Ta$_{7}$Nb$_{5}$Cr$_{4}$ [P-43m, cubic] by PET-OMat-S (machine-learned potential) → cell volume per atom 16.6 Å3/atom
C3HClS3 [P21/c] by r2SCAN+rVV10 → cell volume per atom 17.6 Å3/atom; vs experiment: volume = 18.71 Å³/atom (295 K, diffraction)
Fe$_{2}$Si$_{3}$ [P-4c2, tetragonal] by DFT (r2SCAN) → cell volume per atom 11.7 Å3/atom
MgSc$_{2}$Te$_{4}$ [R-3m, rhombohedral] by r2SCAN+rVV10 → cell volume per atom 28.9 Å3/atom